PBEsol run on Al1 B2 Ir4 Rh1 Sc2 in P4/mbm, compare: elements finished: V0 (PBEsol) = 13.01 Å³/atom, PBEsol formation energy = -0.943 eV atom⁻¹
PBEsol run on Ba1 Ni1 Si1 in Pnma, compare: structure finished: V0 (PBEsol) = 23.55 Å³/atom, PBEsol formation energy = -0.505 eV atom⁻¹
PBEsol run on HfIrSn in P-62m, compare: structure finished: V0 (PBEsol) = 18.64 Å³/atom, PBEsol formation energy = -0.704 eV atom⁻¹
PBEsol run on TlPb2CmTe4 in I4/mmm, compare: mixture finished: V0 (PBEsol) = 33.30 Å³/atom, PBEsol formation energy = -0.601 eV atom⁻¹, maximum local magnetic moment (PBEsol) = 6.70 μB
PBEsol run on rock-salt LaS in Fm-3m, compare: elements finished: V0 (PBEsol) = 24.45 Å³/atom, PBEsol formation energy = -2.243 eV atom⁻¹; vs expt.: volume = 25.08 Å³/atom (diffraction), formation enthalpy = -472.4 kJ/mol, or -2.448 eV/atom (cubic, 298 K)
PBEsol run on KMoO3 in Pm-3m, compare: mixture finished: V0 (PBEsol) = 11.91 Å³/atom, PBEsol formation energy = -2.134 eV atom⁻¹, maximum local magnetic moment (PBEsol) = 0.00 μB